Calculated properties

## V2O5 (P4/n)
r2SCAN meta-GGA results
ΔE_f: -2.5 eV atom⁻¹
experimental value: V2O5 (orthorhombic, Pmmn): formation enthalpy = -1551 kJ/mol (298 K)

## Ru5B7 (P-6m2)
r2SCAN meta-GGA results
ΔE_f: -0.3 eV atom⁻¹

## SrGeN2 (P212121)
r2SCAN meta-GGA results
ΔE_f: -0.7 eV atom⁻¹

## Hf3ZrPb2C2 (P3m1)
r2SCAN meta-GGA results
ΔE_f: -0.7 eV atom⁻¹

## orthorhombic CsSnBr3 (Pnma)
r²SCAN+rVV10 results
ΔE_f: -1.4 eV atom⁻¹

## WS2 (R-3m)
r²SCAN+D4 results
ΔE_f: -0.9 eV atom⁻¹
experimental value: WS2 (C7, P63/mmc): formation enthalpy = -259.4 kJ/mol, or -0.8962 eV/atom (298.15 K)

## K4PtPdF12 (R-3m)
DFT (PBE) results
ΔE_f: -2.1 eV atom⁻¹

## Mg3Cd5O8 (Pm)
DFT (PBE) results
remark: doubtful: it includes the strain energy of another functional's geometry
ΔE_f: -1.7 eV atom⁻¹

## Li2SrTiSe4 (Fddd), nonmagnetic calculation
DFT (PBE) results
ΔE_f: -1.4 eV atom⁻¹

## Na3RhH4 (I4/mmm)
r2SCAN meta-GGA results
ΔE_f: -0.3 eV atom⁻¹

## K2SrC2O6 (R-3m)
MACE-MPA-0 (machine-learned potential) results
ΔE_f: -2.2 eV atom⁻¹

## NbW2Ni3B3 (Amm2)
DFT (PBE) results
ΔE_f: -0.4 eV atom⁻¹

## Sc3Cu4Si4 (Immm)
DFT (PBEsol) results
ΔE_f: -0.7 eV atom⁻¹

## CeTaC2 (Fd-3m)
r2SCAN meta-GGA results
ΔE_f: -0.5 eV atom⁻¹

## Ti3CdN (Pm-3m)
PET-OMat-S (machine-learned potential) results
ΔE_f: -0.8 eV atom⁻¹

## Ni5GaP (P4/mmm)
r2SCAN meta-GGA results
ΔE_f: -0.4 eV atom⁻¹

## Na2PuF6 (P-3)
r2SCAN meta-GGA results
ΔE_f: -3.6 eV atom⁻¹

## K2Cr3SbO8 (P-1)
r²SCAN+U results
ΔE_f: -2.2 eV atom⁻¹

## PON (I212121)
r²SCAN+rVV10 results
ΔE_f: -1.3 eV atom⁻¹
experimental value: PON (alloy, I-42d): formation enthalpy = -371.7 kJ/mol, or -1.284 eV/atom (298 K, high-temperature solution calorimetry in sodium molybdate melt)

## PrMg8Pt (P4/m)
r2SCAN meta-GGA results
ΔE_f: -0.2 eV atom⁻¹

## Fe (Im-3m), nonmagnetic calculation
r2SCAN meta-GGA results
ΔE_f: 1.1 eV atom⁻¹

## HgIBr (P42mc)
r²SCAN+D3 results
ΔE_f: -0.4 eV atom⁻¹

## Y3MgN (Pm-3m)
DFT (PBEsol) results
ΔE_f: -0.8 eV atom⁻¹

## zircon-type BiVO4
r²SCAN+rVV10 results
ΔE_f: -2.2 eV atom⁻¹

## CsLa3O5 (R3m)
r2SCAN meta-GGA results
ΔE_f: -2.9 eV atom⁻¹

## NiRe2O8 (C2/m)
r²SCAN+rVV10 results
ΔE_f: -1.7 eV atom⁻¹

## RbAu3Se2 (P-3m1)
r2SCAN meta-GGA results
ΔE_f: -0.5 eV atom⁻¹

## Na3Fe4O8 (P1)
r²SCAN+rVV10 results
ΔE_f: -1.7 eV atom⁻¹

## glaserite-type K3Na(SeO4)2 (P-3m1)
HSE06 hybrid DFT results
ΔE_f: -1.4 eV atom⁻¹

## HfV2B6 (R-3m)
PET-OMAD-S (machine-learned potential) results
ΔE_f: -0.8 eV atom⁻¹

## CaCo3O5 (Cmcm)
r2SCAN meta-GGA results
ΔE_f: -1.7 eV atom⁻¹

## Na7Au3O2 (I4/mmm)
r²SCAN+rVV10 results
ΔE_f: -0.7 eV atom⁻¹